With r2SCAN, we obtain for B20 AlPt (P213) a resistivity ρ at 300 K of 23.0 uOhm cm. Experimentally, AlPt (P213) has a resistivity of 51 μΩ cm (cubic chiral B20 (FeSi type), single crystal, 300 K, electrical transport).